First-principles data

Crystal	Symmetry	System	Functional	Volume [Å³ per atom]	measured
Mn-Co-Tl compound MnCo$_{2}$Tl$_{3}$	#123	-	SevenNet-0 (machine-learned potential)	18.3	-
AcCrPuO$_{6}$ (actinium chromium plutonium oxide)	#163	-	r2SCAN+U	14.9	-
NbVSb$_{4}$ (niobium vanadium antimonide)	#8	-	DFT (r2SCAN)	21.9	-
UTaN$_{3}$ (uranium tantalum nitride)	#62	-	DFT (r2SCAN)	12.5	-
BaAg$_{2}$HfSe$_{3}$S	#1	-	AM05	26.9	-
MgSc$_{2}$HfO$_{6}$ (magnesium scandium hafnium oxide)	#148	-	r2SCAN-L	12.0	-
ordered In$_{0.2}$Sc$_{0.8}$N	#87	+0.75% biaxial strain in the (001) plane	DFT (PBEsol)	11.6	-
Ta-Co compound Ta$_{2}$Co	#140	+0.8% uniaxial strain along [001]	EAM (force field)	15.8	unstrained Ta2Co (I4/mcm): volume 15.49 Å³/atom (diffraction)
CaScNpO$_{6}$ (calcium scandium neptunium oxide)	#163	-	DFT (r2SCAN)	14.1	-
Ba$_{2}$HfTiRh$_{2}$Sb$_{4}$	#21	-	hybrid DFT (HSE06)	26.5	-
delafossite PdCoO$_{2}$	-	at 2.5 GPa	DFT (PBEsol)	10.0	-
Ca$_{5}$Ni$_{16}$H$_{19}$ (calcium nickel hydride)	#123	-	DFT (r2SCAN)	8.6	-
Sr$_{2}$CuTiSe$_{5}$ (strontium copper titanium selenide)	#36	-	DFT (r2SCAN)	24.4	-
hafnium disilicide	#180	-	DFT (r2SCAN)	16.0	HfSi2 (Cmcm): volume 16.23 Å³/atom (diffraction)
La$_{3}$Mn$_{2}$Ge$_{7}$ (lanthanum manganese germanide)	#65	-	DFT (r2SCAN)	21.4	-
Hg3SeS2	Cc	-	r2SCAN+rVV10	26.7	-